Measured properties

Task: give the experimental result for O7SbTb3 (Cmcm, where the 8-coordinated Tb ions order, by magnetic susceptibility).
Answer: Néel temperature 7.8 K